Simulation summary

With r2SCAN+rVV10, we obtain for Sc2O2IBr in C2/m an E_f of -2.96 eV atom⁻¹.
With r2SCAN, we obtain for EuBaNaSi3O9 in P2_12_12_1 an E_f of -3.08 eV atom⁻¹.
Calculations on Bi2Mg2Sr in C2/m with HSE06 (remark: doubtful: it includes the strain energy of another functional's geometry) yield an E_f of -0.64 eV atom⁻¹.
Calculations on Zr2ScMg in P4mm with LDA yield an E_f of -0.02 eV atom⁻¹.
With r2SCAN, we obtain for SnAu2BaSi in P4/nmm an E_f of -0.56 eV atom⁻¹.
Calculations on Nb2PbO6 in C2/m with SOGGA yield an E_f of -2.40 eV atom⁻¹.
Calculations on TaMg4PN6 in Cm with rVV10 (remark: doubtful: it includes the strain energy of another functional's geometry) yield an E_f of -1.09 eV atom⁻¹.
Calculations on Li4MgSiTe4I2 in C222 with r2SCAN+rVV10 yield an E_f of -0.92 eV atom⁻¹.
Calculations on ZnSr2PAs in Cmc2_1 with AM05 (remark: doubtful: it includes the strain energy of another functional's geometry) yield an E_f of -0.92 eV atom⁻¹.
Calculations on ThAl4C4 in I4/m with r2SCAN yield an E_f of -0.33 eV atom⁻¹.
Calculations on MgPt5Pd2 in I4/mmm with MACE-MPA-0 (machine-learned potential) yield an E_f of -0.31 eV atom⁻¹.
With r2SCAN+rVV10, we obtain for PdAg2Cl4 in Pbca an E_f of -0.68 eV atom⁻¹.
With r2SCAN+rVV10, we obtain for RhAu4 in I4/m an E_f of 0.10 eV atom⁻¹.
Calculations on C2N4O4S3 in C2/c with r2SCAN (remark: doubtful: it includes the strain energy of another functional's geometry) yield an E_f of 0.21 eV atom⁻¹.
With WC, we obtain for GeSi2 in I4_1/amd (remark: doubtful: it includes the strain energy of another functional's geometry) an E_f of 0.02 eV atom⁻¹.
Calculations on CuIr2Mg6 in P-3m1 with r2SCAN yield an E_f of -0.26 eV atom⁻¹.
Calculations on PtRuTa2 in Cmmm with BLYP (remark: doubtful: it includes the strain energy of another functional's geometry) yield an E_f of -0.45 eV atom⁻¹.
Calculations on AlCoMnSi in Pmmm with r2SCAN yield an E_f of -0.34 eV atom⁻¹.
Experimentally, SnS (Pnma) has a formation enthalpy of -100 kJ/mol, or -0.52 eV per atom. Calculations on SnS in Cmc2_1 with r2SCAN+rVV10 yield an E_f of -0.52 eV atom⁻¹.
When CaMgC2O6 (R-3) is measured, the formation enthalpy is -2326.3 kJ/mol (dolomite, 298 K). With r2SCAN, we obtain for dolomite CaMgC2O6 in R-3 an E_f of -2.33 eV atom⁻¹.
With r2SCAN, we obtain for In6Tl2PdHo2 in P4/mmm an E_f of -0.46 eV atom⁻¹.
Calculations on Fe3Al2Ge in R-3m with WC (remark: not the ground state; doubtful: it includes the strain energy of another functional's geometry) yield an E_f of -0.23 eV atom⁻¹.
With r2SCAN, we obtain for AlPt3Ni in Cmcm an E_f of -0.60 eV atom⁻¹.
With mBEEF, we obtain for Ta2CaO6 in C2/m (remark: doubtful: it includes the strain energy of another functional's geometry) an E_f of -3.23 eV atom⁻¹.
Calculations on Au11Sr3 in Immm with r2SCAN yield an E_f of -0.56 eV atom⁻¹.
Calculations on Cd3SrLi9 in C2/m with r2SCAN yield an E_f of -0.15 eV atom⁻¹.
With r2SCAN+rVV10, we obtain for NiCo5La12 in C2/m an E_f of 0.05 eV atom⁻¹.
With r2SCAN, we obtain for Cu2InSn2 in C2/c an E_f of 0.07 eV atom⁻¹.
With rVV10, we obtain for VMoS2Se2 in P3m1 an E_f of -0.80 eV atom⁻¹.
Calculations on ScYLa2O6 in P-6m2 with r2SCAN+D3(BJ) yield an E_f of -3.47 eV atom⁻¹.
Calculations on NbTaLaGe2 in I-4m2 with r2SCAN yield an E_f of -0.64 eV atom⁻¹.
Calculations on BaSbAsO6 in P312 with PBEsol yield an E_f of -1.88 eV atom⁻¹.